Computed values

HSE06 hybrid DFT run on NpCeK₂N₄ (P2/m, monoclinic) finished: computed least direct gap = 2.23 eV
HSE06 hybrid DFT run on CuPbP₂O₇ (P2₁/c, monoclinic) finished: computed least direct gap = 3.96 eV, computed band gap with spin-orbit coupling = 3.93 eV
HSE06 hybrid DFT run on Ni₁₁Zn₂O₁₃ (Immm, orthorhombic) finished: computed least direct gap = 4.18 eV
PBE0 run on vanadyl molybdate (P4/n, tetragonal) finished: computed least direct gap = 4.09 eV [observed: band gap 1.6 eV (photoacoustic spectroscopy)]
HSE06 hybrid DFT run on GaYb₂PO₆ (I4/m, tetragonal) finished: computed least direct gap = 0.35 eV
HSE06 hybrid DFT run on PaMnLi₂Se₄ (I4̄m2, tetragonal) finished: computed least direct gap = 1.84 eV
HSE06 hybrid DFT run on FeCs₄Se₄ (P4₂/nmc, tetragonal) finished: computed least direct gap = 0.55 eV
HSE06 hybrid DFT run on CoCs₃Cl₇ (P2₁/c, monoclinic) finished: computed least direct gap = 1.30 eV
HSE06 hybrid DFT run on K2NdHoTe4 (P2/m) (remark: 4f levels left out) finished: computed least direct gap = 1.86 eV, computed band gap with spin-orbit coupling = 1.56 eV, computed least direct gap with spin-orbit coupling = 1.56 eV
HSE06 hybrid DFT run on FeCaBaSe₃ (Cmcm, orthorhombic) finished: computed least direct gap = 2.50 eV
DD-r2SCANH with spin-orbit coupling run on diphosphorus pentaselenide (P2₁/c, monoclinic), on the r2SCAN+rVV10 structure finished: computed least direct gap = 2.19 eV
HSE06 hybrid DFT run on manganic carbonate (P1, triclinic) finished: computed least direct gap = 2.41 eV